Calculated properties

Formula; Symmetry; Case; Functional; Calculated band-gap energy [eV]; experiment
La3YAl8; P3m1, trigonal; -; r2SCAN meta-GGA; 0.00; -
NaLaSe2; R-3m, rhombohedral; -; HSE06 hybrid DFT; 2.81; -
magnesium cyanamide (MgCN2); R-3m, rhombohedral; -1.5% (11-20) biaxial strain; HSE06 hybrid DFT; 5.22; -
iron chromium sulfide (FeCr2S4); Fd-3m, cubic; uniaxial [001] strain of +1%; DFT-LDA; 0.00; -
Sr2CuFeO6; Fm-3m, cubic; -; HSE06 hybrid DFT; 0.09; -
Cu3Ge; I4/mmm; -; HISS; 0.00; -
Sr2Rh3IrAs4; P-4m2, tetragonal; -; r2SCAN meta-GGA; 0.00; -
Y4In4O11; P1, triclinic; -; r2SCAN meta-GGA; 1.86; -
HfMoO4; Cmmm, orthorhombic; -; HSE06 hybrid DFT; 1.10; -
BaYBS4; C2/m, monoclinic; -; r2SCAN meta-GGA; 2.02; -
CaPbZr2O6; P1; -; DD-r2SCANH with spin-orbit coupling; 4.81; -
Ba3In2O6; I4/mmm, tetragonal; uniaxial [100] strain of -1.5%; HSE06 hybrid DFT; 2.13; unstrained Ba3In2O6 (tetragonal, I4/mmm): band gap = 2.8 eV (powder)
CaF2; Fm-3m; -; mBJ; 10.30; band gap = 12.0 eV (approximate value)
(100)-oriented YPd2Ge2 surface; I4/mmm, tetragonal; film thickness 8.4 Å; HSE06 hybrid DFT; 0.00; -
LiGaThCl6; P-31c, trigonal; -; HSE06 hybrid DFT; 4.47; -
ZnHPO4·H2O; P-1, triclinic; -; HSE06 hybrid DFT; 6.35; -
ThOs2P2; C2/c, monoclinic; -; HSE06 hybrid DFT; 0.00; -
Ca2US4; Pbam, orthorhombic; -; HSE06 hybrid DFT; 2.43; -
Ni2CuAl3; P4/mmm, tetragonal; -; DFT-LDA; 0.00; -
LiTlIBr; P63mc; -; r2SCAN+rVV10; 3.50; -
scandium aluminate (ScAlO3); Pm-3m, cubic; -; HSE06 hybrid DFT; 2.85; -
ZrPd2Cu; -; (100) thin film, t_film ≈ 8 Å, surface ∥ parent {110}_tet, Au replacing the outermost Cu; HSE06 hybrid DFT; 0.00; -
KUCuS3; Cmcm, orthorhombic; uniaxial [001] strain of +1%; r2SCAN meta-GGA; 0.00; -
Mg3Nb2O8; C2/m, monoclinic; uniaxial [100] strain of -3%; DD-RSH-CAM; 7.66; -
cubic spinel germanium nitride; -; -1.6% (110) biaxial strain; r2SCAN50; 6.26; -
Rb10Ca2O7; P1, triclinic; -; r2SCAN meta-GGA; 1.77; -
KAl(CO3)(OH)2; Cmcm; -; GW (G₀W₀@r2SCAN); 8.94; -
tetradymite-type Bi2Se2Te; -; -; DD-r2SCANH; 1.21; Bi2Se2Te (alloy, R-3m): band gap = 0.25 eV (ARPES at 10-80 K)
AgAuSn8; C222, orthorhombic; +2% (100) biaxial strain; HSE06 hybrid DFT; 0.00; -
stannite-type copper cadmium tin sulfide; -; -; an optimally tuned hybrid with spin-orbit coupling; 1.16; band gap = 1.38 eV
BaCuScTeSe2; Cmcm, orthorhombic; -; HSE06 hybrid DFT; 1.07; -
calcium hydride bromide (CaHBr); Cmcm, orthorhombic; -; HSE06 hybrid DFT; 5.40; -